Simulation summary

L12-ordered Pt3Co | r²SCAN0 | lattice constant a: 3.879 Å [measured: a = 3.83 Å (cP4)]
Sn3Pb3Se4Te2 (space group C2/m, No. 12) | r2SCAN | lattice constant a: 13.94 Å | lattice constant b: 6.226 Å | lattice constant c: 8.812 Å | density: 7.097 g/cm³ | mean distance to the nearest neighbour: 3.071 Å | β of the conventional cell: 108.6 °
NiBaO2 (space group Cmcm, No. 63), Rh substituting for Ni, 1 of 8 replaced | HSE06 | lattice constant a: 5.762 Å | lattice constant b: 9.156 Å | lattice constant c: 4.823 Å | mean distance from the doped site to its 4 nearest neighbours: 2.027 Å | change in volume per atom: 1.001 %
L12 AlPt3, Na substituting for Al, 1 of 8 replaced | r2SCAN | lattice constant a: 3.896 Å | mean distance from the doped site to its 12 nearest neighbours: 2.801 Å | change in volume per atom: 0.558 %
zinc-blende gallium nitride | r2SCAN | lattice constant a: 4.498 Å | density: 6.112 g/cm³ | mean distance to the nearest neighbour: 1.948 Å | shortest distance from N to its first shell of neighbours: 1.948 Å | longest distance from N to its first shell of neighbours: 1.948 Å [measured: a = 4.5 Å (zincblende, 298 K), density = 6.095 g/cm³ (zincblende)]
HgBa2O3 (space group R-3m, No. 166) | HSE06 | lattice constant a: 4.027 Å | lattice constant c: 29.12 Å | density: 6.372 g/cm³ | mean distance to the nearest neighbour: 2.344 Å
magnesium metasilicate ilmenite, Mo substituting for Mg, 1 of 8 replaced | r2SCAN | lattice constant a: 4.739 Å | lattice constant c: 13.78 Å | mean distance from the doped site to its 6 nearest neighbours: 2.153 Å | change in volume per atom: 2.006 %
Hg2Cd2SeTe3 (space group Pmm2, No. 25) | HSE06 | lattice constant a: 4.579 Å | lattice constant b: 9.149 Å | lattice constant c: 6.446 Å
C6H14N4O4S2 (space group P-1), at 2 GPa | HSE06+D3 | lattice constant a: 5.607 Å | lattice constant b: 7.056 Å | lattice constant c: 8.246 Å | density: 1.665 g/cm³ | mean distance to the nearest neighbour: 1.144 Å | shortest distance from O to its first shell of neighbours: 1.212 Å [measured: C6H14N4O4S2 (P-1): a = 6.101, b = 7.645, c = 8.446 Å (single crystal, 300 K, single-crystal X-ray diffraction, on the paper's own axes)]
sulfur (space group P21/c, No. 14) | HSE06+D3 | lattice constant a: 10.80 Å | lattice constant b: 7.474 Å | lattice constant c: 16.25 Å | density: 1.899 g/cm³ | mean distance to the nearest neighbour: 2.034 Å | β of the conventional cell: 129.7 ° [measured: S (α, orthorhombic, Fddd): density = 2 g/cm³]
C2H6Zn (space group P21/c, No. 14), at 3 gigapascals | HSE06+D3 | lattice constant a: 3.652 Å | lattice constant b: 6.529 Å | lattice constant c: 6.932 Å | density: 2.186 g/cm³ | mean distance to the nearest neighbour: 1.183 Å | shortest distance from C to its first shell of neighbours: 1.089 Å [measured: C2H6Zn (P21/c): a = 7.457 Å (single crystal, 150 K, single-crystal X-ray diffraction, on the paper's own axes)]
Zn3Mg3Se5Te (space group P3m1, No. 156) | r2SCAN | lattice constant a: 4.159 Å | lattice constant c: 20.42 Å | density: 4.298 g/cm³ | mean distance to the nearest neighbour: 2.508 Å